CeNiCu [Pnma] by r2SCAN meta-GGA -> density 8.51 g/cm³, energy above competing phases 58 meV/atom, cohesive energy 4.39 eV/atom, states at Fermi level 1.15 per eV per atom
CsCl-type CoAl, +0.75% [110] uniaxial strain by GGA-PBE -> lowest optical phonon at the zone centre (negative if imaginary) 323.4 cm⁻¹
B1 ZnO by GGA-PBEsol -> shear modulus (Hill average) 69.46 GPa, Young's modulus (Hill average) 185.5 GPa, elastic constant C11 257.4 GPa, elastic constant C12 153.1 GPa, elastic constant C44 84.20 GPa, highest zone-centre vibration of the computed cell 454.6 cm⁻¹ [expt.: ZnO (P63mc): Young's modulus 127 GPa; ZnO (wurtzite, P63mc): shear modulus 46 GPa (single crystal, average computed from measured stiffnesses)]
Ge1 S1, free-standing 2D crystal by HSE06 hybrid DFT -> calculated band gap 1.68 eV
CrB-type NbB [Cmcm] by DFT-LDA -> volume 11.1 Å³ per atom [expt.: volume 11.39 Å³/atom (diffraction)]
O3-type NaCrO2 by HSE06 hybrid DFT -> largest atomic moment 2.46 μB, magnetisation 0.00 T, lead of parallel spins over the best other order -26 meV per magnetic atom
hcp Hf [P63/mmc], +4.5% shear strain between [0001] and [11-20] by PET-OMAD-S (machine-learned potential) -> lowest optical phonon at the zone centre (negative if imaginary) 76.88 cm⁻¹
Hg2SiF6 [P212121] by r2SCAN+rVV10 -> net moment 0.00 μB per atom